Ca4SeS3 (space group Pm-3m); PET-OMAD-S (machine-learned potential); mean linear thermal expansion coefficient at 300 K: 15.16 10⁻⁶/K; mean Grüneisen parameter at 300 K: 1.562; heat capacity at constant pressure at 300 K: 190.24 J/(mol K); entropy at 298.15 K: 241.20 J/(mol K)
CuBe2InTe4 (space group I-42m); PET-OMAD, harmonic (on a structure that the potential relaxed and DFT didn't); ratio of the lowest phonon gap's upper edge to its lower (1 if there is no gap) by a learned potential: 1.04; zero-point energy by a learned potential: 35.4 meV per atom; vibrational entropy at 298 K by a learned potential: 281.6 J/(mol K); harmonic heat capacity at 298 K by a learned potential: 181.6 J/(mol K)
chalcopyrite lithium indium telluride (LiInTe2); PBEsol, harmonic; ratio of the lowest phonon gap's upper edge to its lower by PBEsol (1 if there is no gap): 1.22; zero-point energy by PBEsol: 28.0 meV per atom; vibrational entropy at 298 K by PBEsol: 165.2 J/(mol K)
half-Heusler TiRhSb; PET-OMAD-S (machine-learned potential); lowest optical phonon at the zone centre (negative if imaginary): 205.0 cm⁻¹; mean linear thermal expansion coefficient at 300 K: 8.812 10⁻⁶/K; mean Grüneisen parameter at 300 K: 1.770; heat capacity at constant pressure at 300 K: 70.92 J/(mol K); entropy at 298.15 K: 93.87 J/(mol K)
wurtzite boron phosphide (BP); DFT-PBEsol; mean linear thermal expansion coefficient at 300 K: 2.628 10⁻⁶/K; mean Grüneisen parameter at 300 K: 0.634; heat capacity at constant pressure at 300 K: 29.42 J/(mol K); entropy at 298.15 K: 20.22 J/(mol K) [experimental value: BP (F-43m): standard entropy 27 J/(mol K); BP (cubic, F-43m): heat capacity 29.6 J/(mol K); BP (zincblende, F-43m): linear thermal expansion coefficient 3.65 10⁻⁶/K]
Ba3SiO (space group R-3c), element: Ba; PBEsol, harmonic, at constant volume; harmonic heat capacity at 298 K by PBEsol: 120.0 J/(mol K)
villiaumite (sodium fluoride) (NaF); DFT-PBEsol; mean linear thermal expansion coefficient at 300 K: 31.66 10⁻⁶/K; mean Grüneisen parameter at 300 K: 1.562; heat capacity at constant pressure at 300 K: 47.18 J/(mol K); entropy at 298.15 K: 51.20 J/(mol K) [experimental value: linear thermal expansion coefficient 36 10⁻⁶/K (293 K), Grüneisen parameter 1.5 (NaCl structure, high-temperature limit), heat capacity 46.8 J/(mol K) (298 K), standard entropy 51.3 J/(mol K) (298 K)]
rock-salt lead(II) selenide (PbSe) (space group Fm-3m); DFT-PBEsol; mean linear thermal expansion coefficient at 300 K: 18.07 10⁻⁶/K; mean Grüneisen parameter at 300 K: 2.047; heat capacity at constant pressure at 300 K: 50.76 J/(mol K); entropy at 298.15 K: 100.38 J/(mol K) [experimental value: linear thermal expansion coefficient 20 10⁻⁶/K (293 K), Grüneisen parameter 2 (powder, 298 K, thermodynamic), heat capacity 50.2 J/(mol K) (298.15 K, evaluated compilation), standard entropy 102.5 J/(mol K) (clausthalite, 298.15 K)]
hcp sodium (Na); DFT-PBEsol; thermal expansion coefficient across the c axis at 300 K: 47.56 10⁻⁶/K; entropy at 298.15 K: 47.51 J/(mol K) [experimental value: Na (Im-3m): standard entropy 51.4 J/(mol K) (298 K); Na (phase not stated): linear thermal expansion coefficient 71 10⁻⁶/K (mean, mostly over 0-100 C)]
TiTaRe2 (space group Fm-3m); r2SCAN, quasi-harmonic to first order, at constant pressure; heat capacity at constant pressure at 300 K by r2SCAN: 95.2 J/(mol K)
BaRh4Bi12 (space group Im-3); a learned potential, quasi-harmonic to first order, at constant pressure, on a structure that the potential relaxed and DFT didn't; heat capacity at constant pressure at 300 K by a learned potential: 420 J/(mol K)
Cs4BaI6 (space group P4/mmm); r2SCAN+rVV10, harmonic; ratio of the lowest phonon gap's upper edge to its lower (1 if there is no gap) by r2SCAN: 1; zero-point energy by r2SCAN: 10.7 meV per atom; vibrational entropy at 298 K by r2SCAN: 640 J/(mol K)